DFT results

At the DFT-r2SCAN level, Nb3Mo2Ir (Cmmm) shows a wavelength at the reflectance minimum of 400 nm and a dip reflectance of 53 %.
According to r2SCAN+rVV10, Ca5YTe6 (C2/m) has a free-carrier plasma energy without interband screening of 2.59 eV, a lowest plasmon energy of 1.03 eV, a transparency window width above the plasmon energy of 1.87 eV, a solar absorptance at zero transmittance of 75 %, a luminous transmittance of a 10 nm thick film of 87 % and a width of the photon-energy range with hyperbolic dispersion of 0.00 eV.
At the DFT-PBEsol level, PdAuAg (C2) (remark: without LO-TO splitting) shows a highest Γ-point phonon frequency of 195 cm-1.
At the DFT-r2SCAN level, Sc3Ag4Si4 (Immm) shows a formation energy of -0.32 eV atom⁻¹.
According to DFT-r2SCAN, the Li 1s photoelectron line of ferroelectric LiTaO3 (reference: lithium, in space group 229) has an E_B referred to the valence-band maximum (VBM) of 52.50 eV, a core-level shift of -2.20 eV, a ΔBE (initial-state contribution) of -4.50 eV and a screening contribution to the core-level shift of 2.30 eV.
At the rev-vdW-DF2 level, Sb2Te2Se3 (C2/m) (remark: doubtful) shows a calculated E_gap of 0.15 eV.
At the DFT-HSE06 level, ordered Sn0.5Ge0.5Te (Pm) shows an atomic volume of 30.6 Å3/atom.
At the DFT-PBEsol level, Ti2N2O (I4/mmm) shows an atomic volume of 14.0 Å3/atom.
According to r2SCAN+rVV10, YbIF (P-62m) has an average QTAIM charge of Yb of 1.59 e, an average QTAIM charge of I of -0.76 e and an average QTAIM charge of F of -0.84 e.
At the r2SCAN+rVV10 with HSE06 band edges level, substitutional Co on the Mo site in 2H-MoS2 (growth conditions giving the lowest defect formation energy) shows an energy of formation for net charge +1 with the electron chemical potential at the VBM of 2.68 eV, an energy of formation for net charge 0 with the electron chemical potential at the VBM of 2.74 eV, an energy of formation for net charge -1 with the electron chemical potential at the VBM of 3.41 eV, an energy of formation for net charge -2 with the electron chemical potential at the VBM of 4.41 eV and an energy of formation for net charge -3 with the electron chemical potential at the VBM of 6.25 eV.
At the r2SCAN+rVV10 level, AlP(110) [F-43m] covered by La(100) [Fm-3m] (remark: this method failed a lab check: work of separation) shows a W_sep of 1.98 J m⁻².
According to DFT-r2SCAN, K2HI2O6Cl (Pca21) has an average Bader volume of K of 19.9 Å^3, an average Bader volume of H of 1.6 Å^3, an average Bader volume of I of 17.0 Å^3, an average Bader volume of Cl of 31.7 Å^3 and an average Bader volume of O of 17.5 Å^3.
According to r2SCAN+rVV10, AgCu2PTe4 (114) (I-42m) has a surface energy per unit area of 0.50 J m⁻².
At the DFT-r2SCAN level, Sr3Mg2In7 (R-3m) shows a width of the photon-energy range with hyperbolic dispersion of 0.00 eV and an interband ε_2 averaged over 800–2500 nm of 45.
According to r2SCAN shifted to the HSE06 gap, BiNb3O9 (P21/m) has a n_c(589 nm) of 2.44, a refractive index n_a at 589 nm of 2.55 and a refractive index n_b at 589 nm of 2.59.
At the vdW-DF2 level, T′-La2CuO4 (I4/mmm) shows an atomic volume of 15.7 Å3/atom. As measured, La2CuO4 (Cmce) has a volume of 13.58 Å³/atom (diffraction).
According to DFT-r2SCAN, CaCuPH (P63mc) has an atomic volume of 15.6 Å3/atom.
According to DFT-r2SCAN, MgHf2RhPd2Sb3 (P3m1) has a formation energy of -0.86 eV atom⁻¹.
According to PBEsol+SOC, UNiP2 (P4/nmm) ((001) in-plane biaxial strain of +1%) has a density of states N(E) averaged over approximately E_F ± 0.2 eV of 1.332 states/eV per atom, a largest single-site spin moment (m_max) of 0.836 Bohr magnetons and a maximum absolute local orbital moment of 1.137 Bohr magnetons.
At the r2SCAN+rVV10 level, C12H12CdI2N6 (P-1) shows a bulk modulus K of 16 GPa.
According to HSE03, the (10-10) surface of IrRhPd (P-3m1) (9.4 Å film) has a density of states N(E) averaged over approximately E_F ± 0.2 eV of 1.022 states/eV per atom.
At the DFT-r2SCAN level, Y4Mg5Zr (P4/mmm) shows a worst-axis ρ_0λ of 25.4 ×10⁻¹⁶ Ω m² and a charge-current spin polarization P_j of 4 %.
According to DFT-r2SCAN, LaYSn6 (P4/mmm) has an interband part of Im ε(ω) at a photon energy of 0.5 eV of 90, an interband part of Im ε(ω) at a photon energy of 0.75 eV of 43, an interband part of Im ε(ω) at a photon energy of 1 eV of 46, an interband part of Im ε(ω) at a photon energy of 1.25 eV of 39, an interband part of Im ε(ω) at a photon energy of 1.5 eV of 30 and an interband part of Im ε(ω) at a photon energy of 2 eV of 23.
According to Boltzmann equation in r2SCAN, tetragonal LiBO2 (temperature: 300) has a lattice thermal conductivity (κ_xx + κ_yy + κ_zz)/3 at 300 K (r2SCAN, BTE) of 35.19 W/m·K, a smallest principal value of the lattice thermal conductivity tensor at 300 K calculated with the r²SCAN functional of 33.9 W/m·K, a mean relative spectral width of the phonon modes at 300 K from Boltzmann transport theory at the r²SCAN level of 0.80 % and an off-diagonal share of the lattice thermal conductivity at 300 K from r2SCAN Boltzmann transport of 1.00 %.